Computed values

When Mg6Pd2Bi (Immm) is calculated with r2SCAN, the volume is 21 Å³/atom.
When Na5NpS5 (C2/m, #12) is calculated with r2SCAN, the volume is 24 Å³/atom.
We ran r2SCAN on Hf5MoCo4 (P4/mmm, #123) and found that its volume is 16 Å³/atom.
When C10H20CuN2O4 (P1) is calculated with r²SCAN+rVV10, the volume is 8 Å³/atom. When it is measured, the volume is 8.20 Å³/atom (295 K, diffraction).